Simulation summary

Crystal, Symmetry, Method, Polycrystalline shear modulus G [GPa], Polycrystalline Young's modulus E [GPa], Polycrystalline Poisson's ratio ν, c11 [GPa], c12 [GPa], c13 [GPa], lab value
CsCl-type CsBr, "Pm-3m, #221", BLYP, 4.50, 11.7, 0.306, 23.7, 3.3, 3.3, "shear modulus = 8.8 GPa (cubic, polycrystal, 293 K), Young's modulus = 22 GPa, Poisson's ratio = 0.26 (cubic, polycrystal, 293 K), C11 = 34.37 GPa (single crystal, 4.2 K), C12 = 8.07 GPa (CsCl type, single crystal, 298 K, adiabatic)"
spessartine (Mn3Al2Si3O12), -, rVV10, 81.7, 210, 0.284, 277, 105, 105, "shear modulus = 96.3 GPa (spessartite, garnet, single crystal, 298 K, 95 mol% spessartite), Poisson's ratio = 0.274 (garnet, 298 K, Hill average from single-crystal constants, resonance), C11 = 309.5 GPa (spessartite, garnet, single crystal, 298 K, 95 mol% spessartite), C12 = 113.5 GPa (spessartite, garnet, single crystal, 298 K, 95 mol% spessartite)"
LiGaO2, Pna21, DFT (PBEsol), 46.6, 119, 0.280, 169, 70.0, 54.0, -
α-Ge, -, r2SCAN0, 61.6, 147, 0.193, 140, 49.3, 49.3, "shear modulus = 54.5 GPa (isotropic aggregate from single-crystal elastic data), Young's modulus = 132 GPa, Poisson's ratio = 0.278 (cubic), C11 = 124 GPa (diamond, 298 K, ultrasound), C12 = 48 GPa (diamond)"
scheelite-type BaWO4, "I41/a, #88", HSEsol, 27.2, 71.6, 0.317, 103, 60.5, 44.9, -
Li, "Im-3m, #229", DFT (PBE), 4.48, 12.1, 0.354, 15.0, 13.3, 13.3, "shear modulus = 4.3 GPa (bcc), Young's modulus = 10.7 GPa (298 K, Hill average of elastic constants measured by nanoindentation), Poisson's ratio = 0.36 (bcc, polycrystal, derived from measured elastic moduli), C11 = 14 GPa, C12 = 11.4 GPa (single crystal, 298 K, adiabatic)"
ilmenite-type MgTiO3, -, rev-vdW-DF2, 88.7, 226, 0.275, 323, 136, 86.9, -
cubic diamond (C), -, DFT (PBEsol), 527, 1138, 0.0789, 1071, 140, 140, "shear modulus = 535.7 GPa (diamond), Young's modulus = 1141 GPa (diamond, indenter tip), Poisson's ratio = 0.07 (diamond, 298 K), C11 = 1040 GPa (diamond, single crystal, 298 K), C12 = 125 GPa (cubic, single crystal)"